Crystal	Space group	System	Theory	Remark	Result	expt.
SrCuAgGe2	No. 119	-	r2SCAN	-	volume 20 Å^3/atom	-
Mg3Rh2Sb4	No. 156	-	r2SCAN+rVV10	-	magnetic moment 0.0 μB/atom	-
Sc4NiAl12	No. 229	-	r2SCAN	-	Sc 3d partial density of states at the Fermi level per eV per Sc atom 0.54; Ni 3d partial density of states at the Fermi level per eV per Ni atom 0.20; Al 3p partial density of states at the Fermi level per eV per Al atom 0.14	-
NdP3O9·3H2O	P-6	-	r2SCAN	-	volume 11 Å^3/atom	-
Cu7Ge	No. 225	-	PBEsol	-	bulk modulus B 159 GPa	-
Zn5S2Se3	No. 44	+1.2% uniaxial strain along [010]	HSE06	-	computed smallest direct gap 2.644 eV	ZnS0.4Se0.6 (alloy, F-43m): band gap = 2.83 eV (film, optical transmittance)
LiUNbO6	No. 14	-	r2SCAN	-	U 6d orbital occupancy per atom 1.6; centre of gravity of the occupied U 6d states with respect to the top of the valence band -3.27 eV; U 5f orbital occupancy per atom 2.5; centre of gravity of the occupied U 5f states with respect to the top of the valence band -1.84 eV; Nb 4d orbital occupancy per atom 2.5; centre of gravity of the occupied Nb 4d states with respect to the top of the valence band -3.43 eV	-
K2Zn2Si8O19 (100)	No. 5	top layer O, then ZnSiO, from the bulk band edges	r2SCAN	-	CBM depth below vacuum 1.8 eV	-
half-Heusler CePdBi	-	at 600 K	r2SCAN+rVV10	-	upper cut-off frequency enclosing 50% of the integrated spectral thermal conductivity κ(ω) 48 cm-1; upper cut-off frequency enclosing 90% of the integrated spectral thermal conductivity κ(ω) 88 cm-1	-
Ti3GeO8	No. 21	Al atom occupying a Ti lattice site, site 4k at 0.25 0.25 0.75, in the growth that favours it most	r2SCAN with HSE06 band edges	-	defect formation energy at the valence band maximum (q = -1) 2.64 eV	-
CaLa2GeN	No. 123	-	r2SCAN	-	real part of the relative permittivity at 633 nm 8.5; dielectric loss factor ε″ at 633 nm wavelength 11	-
HfIrSb	No. 111	-	PET-OMat-S (machine-learned potential)	-	Voigt–Reuss–Hill shear modulus 62.30 GPa; isotropic Young's modulus in the Voigt–Reuss–Hill (VRH) scheme 163.3 GPa; max. Γ phonon freq. (computed cell) 197.8 cm-1; energy difference ΔE with respect to the F-43m ordered configuration 225.0 meV atom⁻¹; Poisson's ratio from the Hill-averaged bulk and shear moduli 0.310; longitudinal wave speed cL in a polycrystal 4.248 km s⁻¹	-
Y4MnOS6	No. 186	-	r2SCAN and HSE06	-	highest longitudinal piezoelectric constant e 0.58 C m⁻²; largest longitudinal piezoelectric modulus d 8.8 pC/N; max. shear d coefficient 22.2 pC/N; unsigned hydrostatic piezo coefficient dh 1.2 pC/N; maximum longitudinal piezoelectric voltage coefficient g33* 45.7 mV m/N; maximum thickness-mode electromechanical coupling coefficient k_t² 1.5 %	-
KSnVCl6	No. 149	-	r2SCAN+U+rVV10	-	EFG tensor eigenvalue Vzz for K -0.30 ×10²¹ V/m²; ηQ(K) 0.00; modulus of the potassium nuclear quadrupole coupling e²Qq/h 0.433 MHz; highest nuclear quadrupole resonance frequency of potassium 0.216 MHz; EFG tensor eigenvalue Vzz for Sn 3.62 ×10²¹ V/m²; ηQ(Sn) 0.00	-
MgF2(101) with a NbRh3(111) overlayer	-	-	r2SCAN+rVV10	this method failed a lab check: work of separation	work per unit area to separate the interface into two free surfaces 1.08 J/m2	-
Sb4In2Se3S5Cl2	No. 1	-	HSE06	doubtful: it includes the strain energy of another functional's geometry	ΔH_mix relative to Sb2InSe4Cl (C2/m) and Sb2InS4Cl (C2/m) 12.80 meV atom⁻¹	-
HfPtGa	No. 194	-	optB86b-vdW	-	volume 17 Å^3/atom	-
Cu4Ni2Sn3Sb3	No. 155	-	HISS	-	N(E) within ~0.4 eV of EF 0.307 states/eV per atom	-
ScTiAg	No. 63	-	r2SCAN	-	modulus of the titanium nuclear quadrupole coupling e²Qq/h 17.6 MHz; highest nuclear quadrupole resonance frequency of titanium 3.76 MHz; EFG tensor eigenvalue Vzz for Ag -3.81 ×10²¹ V/m²; ηQ(Ag) 0.84	-
FrGaS2	C2/c	-	HSE06	-	computed bandgap 4.0 eV	-
MgAl2Si6O16	No. 1	negative charge carriers (e⁻)	HSE06 + spin-orbit coupling	-	absolute Seebeck coefficient S(T = 900 K) at doping level N = 1e+18 cm⁻³ -555 μV K⁻¹; absolute Seebeck coefficient S(T = 900 K) at doping level N = 1e+19 cm⁻³ -358 μV K⁻¹; absolute Seebeck coefficient S(T = 900 K) at doping level N = 1e+20 cm⁻³ -172 μV K⁻¹	-
iron distannide (FeSn2)	No. 140	(100) surface, top layer Sn, then Fe	r2SCAN	-	surface energy 1.0 J/m2	-
TlCr5Se8	C2/m	-	revTPSS	-	magnetic moment 0.2 μB/atom	-
K2PdAs2	No. 63	negative charge carriers (e⁻)	HSE06 + spin-orbit coupling	-	absolute Seebeck coefficient S(T = 600 K) at doping level N = 1e+18 cm⁻³ -751 μV K⁻¹; absolute Seebeck coefficient S(T = 600 K) at doping level N = 1e+19 cm⁻³ -552 μV K⁻¹; absolute Seebeck coefficient S(T = 600 K) at doping level N = 1e+20 cm⁻³ -354 μV K⁻¹; absolute Seebeck coefficient S(T = 600 K) at doping level N = 1e+21 cm⁻³ -159 μV K⁻¹	-